Calculated properties

Measurements on La3Se4 (I-43d) find a volume of 26.45 Å³/atom (diffraction). At the r2SCAN+D4 level, Th3P4-type La<sub>3</sub>Se<sub>4</sub> shows a volume of 26.7 Å³ per atom. According to r2SCAN+U, Ru-1212 (RuGd-1212) (space group P4/mmm) has a field gradient Vzz (Sr) of 2.62 ×10²¹ V/m², a field gradient's asymmetry (Sr) of 0.00, a quadrupole coupling size (Sr) of 19.4 MHz, a highest NQR line (Sr) of 3.23 MHz, a field gradient Vzz (Gd) of -6.23 ×10²¹ V/m² and a field gradient's asymmetry (Gd) of 0.00. According to r2SCAN+rVV10 with HSE06 band edges, YScO<sub>3</sub> (100) deposited on Cu<sub>2</sub>GeSe<sub>3</sub> (010) has a valence offset (film less substrate) of -3.30 eV and a conduction offset (film less substrate) of 2.52 eV. According to HSE06, a Cu atom occupying an Au lattice site in Au<sub>2</sub>Nb (space group Cmcm) (1/24 substitution) has a substitution energy of 0.40 eV.